Computed values

r2SCAN+U gives manganotantalite (manganese tantalate) a calculated E_gap of 3.2 eV.
DFT-r2SCAN gives β-molybdenum diboride a V/N of 9 Å³ per atom. In the lab, MoB2 (P6/mmm) shows a volume of 8.36 Å³/atom (diffraction).